DFT results

## BaZn₃Ga₂ in C2/m
DFT (r2SCAN) results
nearest neighbours (Zn–Zn): 2.45 Å
nearest neighbours (Zn–Ga): 2.51 Å
nearest neighbours (Ba–Ga): 3.24 Å

## C₁₂H₁₁N₃OS in P-1
r2SCAN+rVV10 results
elastic constant (C45): -0.6 GPa
elastic constant (C46): -2.2 GPa
elastic constant (C56): -2.0 GPa

## Mg₄Pt in Pbam
DFT (r2SCAN) results
reflectance (450 nm): 71 %
reflectance (550 nm): 79 %
reflectance (633 nm): 80 %
reflectance (650 nm): 80 %

## BaGaF₅ in P2₁2₁2₁
r2SCAN shifted to the HSE06 gap results
refractive index at 589 nm (along a): 1.51
refractive index at 589 nm (along b): 1.52
refractive index at 589 nm (along c): 1.52

## SrLaGa2 in Amm2
DFT (r2SCAN) results
shear modulus: 24.3 GPa
Young's modulus: 60.7 GPa
Poisson ratio: 0.25
density: 5.16 g/cm³
hydrostatic bulk modulus: 39.3 GPa
universal anisotropy index: 0.81

## a-Si₆CH₃ (1.992 g/cc)
r2SCAN+rVV10 results
remark: a learned potential made the glass; the alloy has partly unmixed; this method failed its lab check; its conductivities tend to be low
Allen-Feldman thermal conductivity (100 K): 0.342 W/(m K)
Allen-Feldman thermal conductivity (150 K): 0.440 W/(m K)
Allen-Feldman thermal conductivity (200 K): 0.495 W/(m K)
Allen-Feldman thermal conductivity (250 K): 0.527 W/(m K)
Allen-Feldman thermal conductivity (400 K): 0.570 W/(m K)
Allen-Feldman thermal conductivity (500 K): 0.582 W/(m K)

## LaOF(100)/CuGaS₂(101) stack
r2SCAN+rVV10 results
work of separation: 1.02 J/m²
shortest distance across: 1.85 Å
interface dipole: -2.66 eV

## Sr₂CoAuIn₄ in Amm2
DFT (PBEsol) results
volume: 24 Å³/atom

## orthorhombic AgCNS in Pnnm, uniaxially strained by -2% along [001]
GW (G₀W₀@r2SCAN) results
calculated band gap: 3.9 eV
experiment: AgCNS (C2/c): band gap = 3.4 eV (powder, nanostructure, diffuse reflectance)

## cobalt nickel pyrophosphate in C2
r2SCAN+U results
mean phonon frequency (Ni): 203 cm-1
mean phonon frequency (Co): 179 cm-1
mean phonon frequency (P): 647 cm-1
mean phonon frequency (O): 524 cm-1

## FrBrCl₂ in R-3m
r2SCAN+rVV10 results
mean Bader basin volume (Fr): 40.4 Å³
mean Bader basin volume (Br): 31.9 Å³
mean Bader basin volume (Cl): 30.1 Å³

## CaRe₄Si₂ in P4₂/mnm
DFT (r2SCAN) results
density: 12.52 g/cm³
energy above competing phases: -68 meV/atom
cohesive energy: 6.29 eV/atom
states at Fermi level: 0.29 per eV per atom

## DyCu₄In in F-43m
DFT (r2SCAN) results
mean Bader charge (Dy): 1.51 e
mean Bader charge (Cu): -0.35 e
mean Bader charge (In): -0.11 e

## aluminum orthoniobate in Pbcn, T = 300 K
DFT (r2SCAN) results
cubic forces at classical thermal displacements percent of harmonic: 13
four phonon percent of heat carrying phonons scattering: 10
tunnelling percent of conductivity: 14

## Y₆Ir₅(001) slab in I4/mmm
DFT (r2SCAN) results
surface energy: 0.8 J/m2

## Sr₂PdAu₃Sb₄ in P-4m2
r2SCAN+rVV10 results
resistivity times mean free path along worst axis: 32.8 ×10⁻¹⁶ Ω m²

## ordered Mg₀.₂₅Zn₀.₇₅Se in P-43m
DFT (r2SCAN) results
mean on site force constant (Mg): 108 N/m
mean on site force constant (Zn): 94 N/m
mean on site force constant (Se): 132 N/m

## CaAuP in P6₃/mmc
DFT (r2SCAN) results
sunlight absorbed by an opaque piece: 59 %
daylight through a 10 nm film: 24 %
width of hyperbolic range: 0.00 eV
mean interband ε2 from 800 to 2500 nm: 8.4

## orthorhombic diantimony triselenide
hybrid DFT (HSE06) results
calculated least direct gap: 0.76 eV
calculated band gap with spin-orbit coupling: 0.69 eV
calculated least direct gap with spin-orbit coupling: 0.69 eV
experiment: smallest direct gap = 1.17 eV (orthorhombic, 298 K), band gap = 1.15 eV

## Sr2MnTiO6 in Fm-3m
r2SCAN+U results
magnetisation: 0.00 T

## Li2MoO3(TeO3) in P21/c, on the r2SCAN structure
an optimally tuned hybrid with spin-orbit coupling results
calculated least direct gap: 5.11 eV

## BaCr₃(BO₃)₄ in R32
r2SCAN+U results
resistivity times mean free path along worst axis: 101 ×10⁻¹⁶ Ω m²
spin polarisation of current: 100 %

## hexagonal Co(0001)/MoP₂(111) stack, coincidence cell 4
r2SCAN+rVV10 results
work of separation: 3.59 J/m²
shortest distance across: 2.19 Å
contact potential: -0.00459 eV

## BaSrCrAmO₆ in C2/c
r2SCAN+U results
energy above hull: 45 meV/atom
density: 7.46 g/cm³
formation energy with spin-orbit coupling: -2.940 eV/atom